DFT results

r2SCAN meta-GGA predicts that CaGa₂Mg₂N₄ (space group Cm, monoclinic) has a Ga–N nearest-neighbor distance of 1.91 Å, a Mg–N nearest-neighbor distance of 2.01 Å and a Ca–N nearest-neighbor distance of 2.58 Å.
r2SCAN meta-GGA predicts that the (111) surface of ScZrRu2 (space group Fm-3m) has a surface energy per unit area of 2.48 J m-2.
DFT (PBEsol) predicts that neutral V_Ru (6-fold site) in Ru₇Ta₆ (space group R3̄m, rhombohedral) (calculated in a cell of 52 atoms) has an electronic density of states near the Fermi level (within about 0.4 eV) of 1.111 states/eV per atom.
MACE-MPA-0 (machine-learned potential) predicts that FeCo3Pt (space group P21/m) has a ΔE_f of -0.04 eV/atom.
DD-r2SCANH with spin-orbit coupling predicts that F₆SnTi (space group P1, triclinic) has an offset of the lowest direct gap above the band gap computed with DD-r²SCANH of 0.03 eV.
r2SCAN+rVV10 gives Sm3TiSb5 (space group P63/mcm) a C11 of 128 GPa, a C12 of 54.8 GPa, a C13 of 38.2 GPa, a C33 of 137 GPa and a C44 of 34.7 GPa.
r2SCAN+rVV10 shifted to the HSE06 gap predicts that Mg3TeSe2 (space group Cc) has an energy at which direct absorption first reaches 1 per micrometre of 3.39 eV, a calculated onset–gap separation (E_onset − E_gap) of 0.15 eV, an energy at which direct absorption first reaches 10 per micrometre of 4.43 eV, a direct absorption coefficient at 589 nm of 0.00 per μm and an ideal solar conversion efficiency of a 0.5 micron thick PV cell without phonon-assisted absorption of 1.9 %.
r2SCAN meta-GGA predicts that the (116) surface of La2Zn2O2Te2Se (space group I-4m2) has a surface energy per unit area of 0.62 J m-2.
r2SCAN meta-GGA predicts that AuOSc₂Y (space group P4/mmm, tetragonal) has a resistivity–mean free path product along the worst axis of 19.9 ×10⁻¹⁶ Ω m².
r2SCAN+rVV10 predicts that Bi₂S₂Sb₂Se₅Te (space group Cm, monoclinic) has a bulk modulus B_0 of 28 GPa.
r2SCAN+rVV10 predicts that a Cr (100) contact to monolayer ZrSe₃ (remark: the sheet didn't stay whole) has an unrelaxed work of adhesion of 5.192 J m-2, an interlayer distance of 1.748 Å, a work function Φ of the contact of 4.201 eV and a vacuum level shift on adding the 2D layer of 0.861 eV.
r2SCAN+rVV10 predicts that CLiN₂Rb (space group P4/nmm, tetragonal) has a net magnetic moment μ of 0.00 μB/atom.
r2SCAN meta-GGA predicts that F₇HgK₃ (space group Cm, monoclinic) has a net magnetic moment μ of 0.18 μB/atom.
rVV10 predicts that CRe₂ (space group P6₃/mmc, hexagonal) has a bulk modulus B_0 of 380 GPa. When it is measured, the bulk modulus is 375 GPa (single crystal, single-crystal XRD under compression).
r2SCAN meta-GGA predicts that Ca₂InPt₂ (space group Immm, orthorhombic) has an unscreened plasma frequency of 4.89 eV, an rms Fermi velocity ⟨v_F²⟩^(1/2) of 7.04 ×10⁵ m/s, a product of resistivity and mean free path of 15.2 ×10⁻¹⁶ Ω m², a minimum plasma frequency of 3.66 eV, a ħω_p (max) of 6.40 eV and a ρλ product along the best axis of 9.32 ×10⁻¹⁶ Ω m².
r2SCAN+rVV10 gives KSSiTe₂Tl (space group C2/m, monoclinic) an electric field gradient (EFG) V_zz at potassium nuclei of 1.16 ×10²¹ V/m², a η_Q(K) of 0.61, an absolute value of eQV_zz/h at the potassium nucleus of 1.69 MHz, a highest pure quadrupole resonance frequency of potassium of 0.897 MHz, an electric field gradient (EFG) V_zz at thallium nuclei of 5.72 ×10²¹ V/m² and a η_Q(Tl) of 0.98.